Simulation summary

Q: What does r2SCAN+rVV10 give for CsLiOsCl₆ [#149]?
A: The in-plane (ab) hole effective mass is 9.0 m_e and the hole effective mass along the c axis is 24 m_e.

Q: What does GW (G₀W₀@r2SCAN) give for Ca₄SnSe₅ [#12]?
A: The calculated Eg (direct) is 3.37 eV, the QP weight at the VBM is 0.78, the Z(CBM) is 0.80, the calculated energy gap including spin-orbit interaction is 3.21 eV and the calculated minimum vertical band gap in the presence of SOC is 3.31 eV.
Measurements on Sn0.2Ca0.8Se (alloy, Fm-3m) find a band gap of 2.0 eV (film).

Q: What does rSCAN give for Tl₂In₃P₃S₃ [#6] (remark: doubtful: it includes the strain energy of another functional's geometry)?
A: The enthalpy of mixing ΔH_mix from the Pmm2 end members In₅P₃S₃ and Tl₅P₃S₃ is 6.400 meV per atom.

Q: What does r²SCAN give for orthorhombic perovskite TbScO₃?
A: The average Tb vibrational frequency ωav is 130 cm^-1, the average Sc vibrational frequency ωav is 305 cm^-1 and the average O vibrational frequency ωav is 409 cm^-1.

Q: What does r2SCAN+rVV10 give for amorphous HfLaScOx (Hf:La:Sc = 69:22:9) (remark: a learned potential made the glass)?
A: The mass density is 8.361 g/cm^3, the elastic modulus is 123.073 GPa, the mean coordination of the cations is 6.534, the average bond length is 2.211 Å and the formation energy relative to the pure elements is -3.760 eV atom⁻¹.

Q: What does HLE16 give for Na₂BaMnP₂O₈ [#164]?
A: The me* is 2.75 m_e.

Q: What does r2SCAN+rVV10 give for InNb₄Te₄Se₄ [#160]?
A: The elastic constant C11 is 87.3 GPa, the elastic constant C12 is 48.1 GPa, the elastic constant C13 is 33.0 GPa, the elastic constant C33 is 108 GPa, the elastic constant C44 is 10.9 GPa and the elastic constant C14 is -4.3 GPa.

Task: estimate the HSE06 result for RbCsAg₃AuP₂ [#8] (remark: doubtful: it includes the strain energy of another functional's geometry).
Answer: enthalpy of mixing ΔH_mix from the I4̄m2 end members RbCsAu₄P₂ and RbCsAg₄P₂ -1.433 meV per atom

Q: What does r²SCAN give for La₄Pt₂Cu₃Ag₃ [#42] (remark: doubtful: the cell and its end members may not have kept one structure)?
A: The enthalpy of mixing ΔH_mix from the Pmm2 end members La₂PtCu₃ and La₂PtAg₃ is 16.70 meV per atom.

Task: estimate the HSE06 result for interstitial aluminum diffusion in rutile GeO₂ (q = +3) (remark: this method missed its lab check).
Answer: migration barrier along [0 0 1] 0.53 eV

Q: What does PET-OMat-S (machine-learned potential) give for CoB [#62]?
A: The lowest q = 0 optical phonon frequency ν_opt (minus sign if imaginary) is 181.4 cm^-1.

Task: estimate the r²SCAN result for an indium–aluminum defect pair (InSn–AlSn) in rutile SnO₂ (remark: the host may rearrange around Al_Sn–In_Sn(+1)).
Answer: (+/0) charge transition level above the VBM -0.38 eV

Task: estimate the PBEsol result for TiVMo₂O₆ [#146] (+1.2% (0001) biaxial strain) (remark: doubtful: it relaxed to a cell whose proportions differ from the given one's by over 8%).
Answer: lowest q = 0 optical phonon frequency ν_opt (minus sign if imaginary) 39.52 cm^-1

Q: What does r2SCAN+rVV10 give for NiAuTe₂ [#166]?
A: The formation energy is -0.06 eV atom⁻¹.

Task: estimate the r2SCAN+rVV10 result for (NH4)2PtCl6 [Fm-3m].
Answer: electric field gradient Vzz at Cl 26.9 ×10²¹ V/m², EFG asymmetry parameter η at the Cl site 0.00, Cl quadrupolar coupling constant CQ (absolute value) 53.1 MHz and highest-frequency Cl NQR line 26.6 MHz

Q: What does r2SCAN+rVV10 give for bayerite (Al(OH)₃)?
A: The elastic constant C11 is 98.9 GPa, the elastic constant C12 is 8.6 GPa, the elastic constant C13 is 31.1 GPa, the elastic constant C22 is 181 GPa, the elastic constant C23 is 49.3 GPa and the elastic constant C33 is 146 GPa.

Task: estimate the PBEsol+DMFT at 600 K with a fixed double counting result for YFeRhSi₂ [#129] (double counting: fixed, bands: pbesol, kelvin: 600).
Answer: magnetic-ion contribution to the states at the poorer edge of the DMFT gap (0 if there is no gap or a wide band sets it) 0.00 %

Task: estimate the r²SCAN result for CaZr₂IrO₈ [#65].
Answer: elastic constant C44 57.0 GPa, elastic constant C55 86.8 GPa and elastic constant C66 27.0 GPa

Task: estimate the r²SCAN result for Ra₂InO₃Cl [#129].
Answer: occupation n_5s per In atom 0.6, occupied In 5s band center relative to the valence band maximum -4.73 eV, occupation n_5p per In atom 0.8, occupied In 5p band center relative to the valence band maximum -2.73 eV, occupation n_2p per O atom 5.2 and occupied O 2p band center relative to the valence band maximum -1.24 eV

Q: What does LDA give for Pb₂S₃ [#166] (lattice fixed to that of Sn₂S₃)?
A: The near-Fermi-level density of states (DOS, window half-width ≈ 0.2 eV) is 0.385 states/eV per atom.

Q: What does EV93 give for a substitutional cobalt impurity at the copper site (CoCu) in Ag₂CuAlSe₄ [#82] (1 out of 4) (remark: doubtful)?
A: The total magnetization of the cell is 1.541 μB.

Q: What does r²SCAN give for Ag₅OF₅ [#12]?
A: The plasma frequency is 0.84 eV, the RMS Fermi velocity is 1.06 ×10⁵ m/s, the electrical resistivity times electron MFP is 80.5 ×10⁻¹⁶ Ω m², the minimum plasma energy ħω_p is 0.46 eV, the ωp,max is 1.18 eV and the ρ × λ (best axis) is 46.5 ×10⁻¹⁶ Ω m².

Task: estimate the DD-RSH-CAM result for a substitutional niobium impurity at the zirconium site (NbZr) in BaZrO₃ [#140].
Answer: (+/0) charge transition level above the VBM 4.46 eV, (+/0) charge transition level below the CBM 1.37 eV, (0/-) charge transition level above the VBM 5.00 eV, (0/-) charge transition level below the CBM 0.82 eV, (-/2-) charge transition level above the VBM 5.54 eV and (-/2-) charge transition level below the CBM 0.29 eV

Q: What does r²SCAN give for TlGa₂AlAs₄ [#121]?
A: The directional harmonic mean hole mass ⟨1/mh*⟩⁻¹ is 0.101 m_e.

Q: What does HSE06 give for Y₃Sc₂Al₃O₁₂ [#230]?
A: The calculated Eg is 6.11 eV.
Experimentally, it has a band gap of 6.0 eV (garnet, 298 K).

Task: estimate the r2SCAN+rVV10 shifted to the HSE06 gap result for CrO3 [C2/c].
Answer: direct absorption edge (α = 1 μm⁻¹) 3.80 eV, calculated absorption onset relative to the band gap 0.03 eV, direct absorption edge (α = 10 μm⁻¹) 3.91 eV, direct absorption coefficient at 589 nm 0.00 per μm and maximum theoretical PV efficiency for a 0.5-micrometer-thick absorber (direct absorption only) 0.3 %

Task: estimate the r²SCAN result for WFe₃ [#71].
Answer: electric field gradient Vzz at W -6.31 ×10²¹ V/m² and EFG asymmetry parameter η at the W site 0.41

Task: estimate the r2SCAN+rVV10 result for Cu₂C₄N₂H₃SCl [#2].
Answer: hole effective mass at 12° from the b axis 3.3 m_e, hole mass 16° off the bc-plane normal 5.8 m_e and mh* (7° from c*) 22 m_e

Task: estimate the r²SCAN result for Hf2InN [R3m].
Answer: electric field gradient Vzz at In -22.1 ×10²¹ V/m², EFG asymmetry parameter η at the In site 0.00, In quadrupolar coupling constant CQ (absolute value) 413 MHz, highest-frequency In NQR line 68.9 MHz, electric field gradient Vzz at N -0.33 ×10²¹ V/m² and EFG asymmetry parameter η at the N site 0.00

Task: estimate the r²SCAN result for Tc₃Co [#194].
Answer: modulus of elasticity in shear 158 GPa and Young's modulus E 403 GPa

Task: estimate the r2SCAN+D3(BJ) result for Br4ICl3 [Imm2].
Answer: formation energy -0.30 eV atom⁻¹

Q: What does r²SCAN give for Sr₂Au₃Zn₅ [#72]?
A: The partial DOS of Sr 4d states at EF per eV and Sr atom is 0.64, the partial DOS of Au 5d states at EF per eV and Au atom is 0.052 and the partial DOS of Zn 3d states at EF per eV and Zn atom is 0.006.